Compound, Symmetry, Case, Method, Calculated band gap [eV], lab value
C4H8ClNO2S, P21/c, -, HSE06, 4.56, -
C18H8N4O2, C2/m, -, HSE06, 2.79, -
Pt₅In intermetallic, "P6̄2m, no. 189", -, r2SCAN-L, 0.00, -
Fe2Co3Al, Cmmm, -, r2SCAN, 0.00, -
chalcopyrite CdSiAs2, I-42d, -, DD-RSH-CAM with spin-orbit coupling, 1.55, band gap 1.55 eV
AmOCl, "P4/nmm, no. 129", -, HSE06, 2.25, -
(Ga₀.₂₅Al₀.₇₅)₂O₃, "C2/m, no. 12", disordered solid solution, HSE06, 5.74, "Ga0.5Al1.5O3 (alloy, R-3c): band gap 7.88 eV (film, XPS energy-loss onset)"
BaW2O6, C2/m, -, HSE06, 1.80, -
thallium lead ruthenium fluoride Tl₂PbRuF₈, "P2/m, no. 10", -, HSE06, 2.50, -
calcium titanium hydride CaTiH₄, "R3̄m, no. 166", in the SrTiH₄ lattice, HSE06, 0.00, -
La₄BiPS₂, "P2/m, no. 10", -, r2SCAN+rVV10, 0.00, -
Mn₂HgGa intermetallic, "P4/mmm, no. 123", -, r2SCAN, 0.00, -